{"formula": "MoReS4", "sg": "Cm", "case": "ultrathin sheet, number of layers: 2", "xc": "PBE+D3(BJ)", "energy of cleavage [J/m^2]": 0.6}
{"formula": "Rb2AgF4", "sg": "Cmce", "case": "transition: Curie", "xc": "PBE force theorem", "Curie–Weiss temperature from the magnetic force theorem [K]": 36}
{"formula": "Al2SbAs", "sg": "P-4m2", "xc": "HSEsol", "theoretical lowest direct bandgap [eV]": 1.28, "ρ_calc [g/cm3]": 4.08, "signed distance to the hull of all other phases (positive above) [meV/atom]": 35}
{"formula": "Tl7Cu2F11", "sg": "Amm2", "xc": "a learned potential, harmonic, on a structure that the potential relaxed and DFT didn't", "minimum optical mode frequency at Γ from a machine-learning force field (MLFF, imaginary modes negative) [1/cm]": 15, "maximum phonon frequency at Γ from a machine-learned interatomic potential (no NAC) [1/cm]": 517, "lowest cell-doubling zone-boundary phonon frequency (MLIP, imaginary modes shown as negative) [1/cm]": -33, "frequency of the most unstable phonon mode with a machine-learned interatomic potential (negative, or 0 if all modes are stable) [1/cm]": -33, "phonon ω_max (MLIP) [1/cm]": 542}
{"formula": "KMo2F7", "sg": "Fm-3m", "case": "double counting: following, kelvin: 600", "xc": "PBEsol+DMFT at 600 K, paramagnetic", "paramagnetic DMFT band gap [eV]": 3.6, "largest screened local moment along one axis from paramagnetic DMFT [Bohr magnetons]": 2.9, "largest equal-time local moment along one axis in DMFT [Bohr magnetons]": 2.98}
{"formula": "PbScO2F", "sg": "P4/mmm", "xc": "r2SCAN, of the electrons alone, at long wavelengths", "refraction index": 2.407, "optical birefringence": 0.086}
{"formula": "KH4Cl5", "sg": "I41md", "xc": "hybrid DFT (HSE06)", "theoretical lowest direct bandgap [eV]": 7.06}
{"formula": "TaCo2Al", "sg": "P4/mmm", "xc": "SevenNet-0 (machine-learned potential)", "volume [A^3/atom]": 13}
{"formula": "CsSbAsF7", "sg": "P1", "xc": "PBE0", "volume [A^3/atom]": 20}
{"formula": "alpha-molybdenum diboride", "sg": "P6/mmm", "case": "under 20 GPa", "xc": "DFT-PBEsol", "volume [A^3/atom]": 8, "lab value": "MoB2 (P6/mmm) at ambient pressure: volume 8.36 Å³/atom (diffraction)"}
{"formula": "Ba2AcBiO6", "sg": "Pc", "xc": "DFT (r2SCAN)", "ρ_calc [g/cm3]": 7.50, "signed distance to the hull of all other phases (positive above) [meV/atom]": 49, "E_coh [eV/atom]": 5.20}
{"formula": "strontium dihydride (SrH2)", "sg": "Fm-3m", "xc": "PET-OMAD-S (machine-learned potential)", "remark": "without LO-TO splitting", "highest optical phonon frequency at Γ [1/cm]": 852}
{"formula": "SrMg3Pd2", "sg": "P6/mmm", "xc": "DFT (r2SCAN)", "volume [A^3/atom]": 22}
{"formula": "Ca2BC2N2(CN)", "sg": "R3m", "xc": "DFT (r2SCAN)", "ρ_calc [g/cm3]": 1.88, "signed distance to the hull of all other phases (positive above) [meV/atom]": 613, "E_coh [eV/atom]": 5.58}
{"formula": "lithium metaantimonate (LiSbO3)", "sg": "Pnna", "xc": "DFT (r2SCAN)", "electron band mass [m0]": 0.44}
{"formula": "TlSO2Cl", "sg": "P21", "xc": "hybrid DFT (HSE06)", "volume [A^3/atom]": 27}
{"formula": "half-Heusler NiMnSb", "sg": "F-43m", "xc": "DFT-PBEsol", "remark": "without LO-TO splitting", "highest optical phonon frequency at Γ [1/cm]": 242}
{"formula": "ZnTe-based mixed crystal with 1% ZnSe and dopant densities of 10^19.85 phosphorus and 10^19.3 chlorine atoms per cm³, grown with anion share 0.22 at 1000 °C", "xc": "VASP (PBEsol)", "log₁₀(p/cm⁻³)": 19.71, "acceptor transition level relative to the VBM [eV]": 0.0453, "log10 of the solubility limit in cm⁻³": 20.36, "μ − μ_sat [eV]": 0.171}
{"formula": "AlB2-type niobium diboride", "case": "under 6 GPa", "xc": "DFT (r2SCAN)", "near-Fermi-level density of states (DOS, window half-width ≈ 0.2 eV) [states/eV per atom]": 0.326, "mean Fermi speed [10⁵ m/s]": 8.621, "orientationally averaged unscreened plasma frequency [eV]": 8.756, "Drude plasma frequency for light polarized in the basal plane [eV]": 8.599, "unscreened plasma frequency along c [eV]": 9.062, "orientation-averaged ρλ product [10⁻¹⁶ Ω m²]": 5.986}
{"formula": "rock-salt ScS", "sg": "Fm-3m", "xc": "DFT-PBEsol", "unit-cell parameter a [angstrom]": 5.143, "ρ_calc [g/cm3]": 3.760, "mean nearest-neighbor separation [angstrom]": 2.572, "average distance d_avg from S to the 6 nearest atoms [angstrom]": 2.572, "lab value": "a = 5.172 Å (300 K, powder X-ray diffraction), density 3.66 g/cm³ (NaCl type, 298 K)"}
{"formula": "impurity atom of calcium in the Al17Ga19N36 lattice", "xc": "HSE06 with charge correction, and PBE+U band edges corrected to HSE06", "trap energy measured from the top of the valence band [eV]": 1.025}
{"formula": "silicon containing 10^19.75 gallium atoms per cm³, grown in a 10^−4 bar hydrogen atmosphere at 1200 °C and then heat-treated at 600 °C", "xc": "Our DFT code (r2SCAN)", "log₁₀(p/cm⁻³)": 19.75, "acceptor transition level relative to the VBM [eV]": 0.0398, "log₁₀(compensating charge density/cm⁻³)": 12.09, "μ − μ_sat [eV]": -0.378}
{"formula": "potassium bromoplatinite (K2PtBr4)", "sg": "P4/mmm", "xc": "DFT (r2SCAN)", "theoretical E_gap [eV]": 1.7}
{"formula": "SiSSe", "case": "ultrathin sheet, bilayer, parallel stacking, Se over Se", "xc": "PBE+D3(BJ)", "interlayer binding energy Eb of the two sheets [J/m^2]": 0.351}